| compound | static permittivity, experimental |
|---|---|
| Sr1.02Y2O4.02 (Pnma) | 15.41 |
| CdTe (F-43m) | 10.6 |